Computed values

Within r²SCAN shifted to the HSE06 gap, IrLa2CaO6 [P21/c, No. 14] is found to have a refractive index n for 589 nm light polarised at 15° to the c axis of 1.39, a refractive index along the b axis at 589 nm of 1.60 and a 589 nm refractive index along an indicatrix axis inclined at 20° to a of 1.82.
Within PBE0, cubic perovskite KMnF3 [Pm-3m] (remark: in its own antiferromagnetic order) is found to have a magnetic moment of 0.0 Bohr magnetons per atom.
ζ-Mn2N [Pbcn] was studied in r²SCAN, where its direction-averaged coefficient of linear thermal expansion (CLTE) at room temperature equals 13.2 ×10⁻⁶ K⁻¹, its fully quasi-harmonic thermal expansion coefficient at room temperature equals 13.9 ×10⁻⁶ K⁻¹, its thermal expansivity due to electrons equals -0.2 ×10⁻⁶ K⁻¹, its Grüneisen parameter γ at room temperature equals 1.34, its thermal pressure coefficient at room temperature equals 4.3 MPa/K and its zero-point volume expansion equals 1.00 % of volume.
Ga9Zn2La3 [Immm, No. 71] was studied in r²SCAN, where its Zn–Ga nearest-neighbor distance equals 2.58 Å, its Ga–Ga nearest-neighbor distance equals 2.61 Å and its La–Ga nearest-neighbor distance equals 3.18 Å.
Within HSE, LaBe3P3 [Pnma] is found to have a calculated band gap of 0.0 eV.
CdI2-type GeI2 [P-3m1, No. 164] was studied in G0W0@r²SCAN, where its onset of fast impact ionization (II) by conduction electrons in one-shot GW equals 5.41 eV, its calculated G₀W₀ bandgap E_g entering the impact ionisation rates equals 2.86 eV, its onset of fast hole impact ionization (II) in one-shot GW equals 7.0 eV and its G0W0 electron lifetime at 15 eV above the CBM equals 0.48 fs. Experiment gives GeI2 (P-3m1) a band gap of 2.59 eV (optical measurement).
Within r²SCAN+rVV10, Bi3Y10Te3 [P-62m, No. 189] is found to have a number of 5s electrons per tellurium atom in filled states of 1.6, a mean energy of the filled tellurium 5s states measured from the Fermi level of -12.84 eV, a number of 5p electrons per tellurium atom in filled states of 4.3 and a mean energy of the filled tellurium 5p states measured from the Fermi level of -4.65 eV.
Nb6C2ON3 [Cm] was studied in MACE-MPA-0 (machine-learned potential) (remark: doubtful: it relaxed to a cell whose proportions differ from the given one's by over 8%), where its atomic volume equals 12 Å³/atom.
Within r²SCAN, Rh2La2GeSi [P4mm, No. 99] is found to have a Re ε_r at 633 nm wavelength of 5.0 and an imaginary permittivity ε″ at 633 nm of 14.
The lithium-indium pair (Li(Ga)–In(Ga)) in wurtzite GaN [P63mc, No. 186] was studied in HSE, where its E(+/0) - E_VBM equals 0.07 eV, its donor ionization energy (+/0) equals 3.12 eV, its acceptor ionization energy (0/-) equals 0.60 eV, its E_CBM - E(0/-) equals 2.59 eV, its E(-/2-) - E_VBM equals 1.19 eV and its E_CBM - E(-/2-) equals 2.01 eV.
Within r²SCAN, ZnNiTb [P-62m, No. 189] is found to have an average Bader volume of Tb of 17.1 Å^3, an average Bader volume of Ni of 18.3 Å^3 and an average Bader volume of Zn of 17.2 Å^3.
Within r²SCAN, Y2CuAuSn2 [Pm] is found to have an Y 4d PDOS at E_F (states/eV/Y atom) of 0.18, a Cu 3d PDOS at E_F (states/eV/Cu atom) of 0.017, an Au 5d PDOS at E_F (states/eV/Au atom) of 0.013, a Sn 5s PDOS at E_F (states/eV/Sn atom) of 0.001 and a Sn 5p PDOS at E_F (states/eV/Sn atom) of 0.064.